Compound; Symmetry; System; Method; Result; measured
digold sulfide; Pn3̄m; biaxially strained by +2% in the (001) plane, cell otherwise fixed; r2SCAN meta-GGA; "average nearest-neighbor distance ⟨dNN⟩ 2.315 Å; minimum first-shell coordination distance d_min of Au 2.315 Å; maximum first-shell bond length around gold 2.315 Å"; -
LiLaEuCd; F4̄3m; -; r2SCAN meta-GGA; "shear modulus 16.5 GPa; Young's modulus (Y) 42 GPa"; -
CeRu2Si2; I4/mmm; -; GGA-PBE; atomic volume 17.2 Å³/atom; volume 17.15 Å³/atom (diffraction)
barium monoferrite; Imm2; -; r²SCAN+U; heat of formation -2.17 eV per atom; -
BaTeO3; P21/m; -; r²SCAN+rVV10; "pressure coefficient of the mean refractive index 15.58 10⁻³ per GPa; maximum stress-optic constant C 24.38 per TPa; maximum acousto-optical figure of merit n⁶p²/(ρv³) for longitudinal sound waves 49.2 10⁻¹⁵ s³/kg; highest value of the Brillouin figure n⁷p²/(ρv) 509.6 10⁻⁹ m² s/kg"; -
BaTiGe₃O₉; P6̄c2; -; r²SCAN, for one domain at 0 K; unsigned longitudinal piezoelectric modulus d in the c direction 0.0 pC/N; -
tetragonal zirconium oxide sulfide; P4/nmm; -; r²SCAN+rVV10; "ρ 5.64 g/cm^3; formation energy with respect to competing phases 8 meV/atom; E_coh 6.81 eV per atom"; ZrOS (cubic, P213): density 4.87 g/cm³
VZn₃; Pm3̄m; -; DFT-LDA; "electronic density of states near the Fermi level (within about 0.2 eV) 0.453 states/eV per atom; Fermi-surface average of vF 3.840 10⁵ m/s"; -
Cr₂VWO₈; Immm; -; r²SCAN+U; magnetization M 0.58 μ_B/atom; -
AgCu₂VTe₄; P4̄2m; -; r²SCAN+rVV10; magnetization M 0.00 μ_B/atom; -
aluminium orthovanadate; P6₄22; spin-unpolarized; r2SCAN meta-GGA; calculated minimum direct band gap 3.81 eV; -
zinc-blende ZnSe; F-43m; +1.5% biaxial strain in the (001) plane, other dimensions held; HSE06@PBE; calculated band gap 2.19 eV; unstrained ZnSe (cubic, F-43m): band gap 2.67 eV (300 K)